First-principles data

formula; symmetry; system; functional; remark; result; experiment
copper aluminum fluoride CuAlF5; P2/m, No. 10; -; r2SCAN meta-GGA; -; "maximum local magnetic moment 0.74 μB; saturation magnetization 0.00 T; energy change from FM to the most stable non-FM ordering -80.4 meV per magnetic atom"; -
tin chloride SnCl4; P2/c, No. 13; -; r2SCAN meta-GGA; doubtful; CBM effective mass 0.83 m_0; -
wurtzite TeZn; P6_3mc, No. 186; -2.4% (0001) biaxial strain; GGA-PBEsol; -; "softest optical mode frequency at q = 0 (negative if unstable) 35.94 cm-1; orientation-averaged phonon thermal conductivity at 300 K 16.88 W/m·K; κ_lat ⊥ c at 300 K 16.74 W/m·K; isotopically pure lattice thermal conductivity κ_pure at 300 K, averaged over x, y and z 17.66 W/m·K"; unstrained TeZn (F-43m): thermal conductivity = 13.21 W/(m K) (295 K, photopyroelectric diffusivity and effusivity), thermal conductivity = 18 W/(m K) (300 K)
Sr-Zn compound SrZn5; P6/mmm, No. 191; -; r2SCAN meta-GGA; -; V/N 18.2 Å³/atom; SrZn5 (Pnma): volume = 19.59 Å³/atom (diffraction)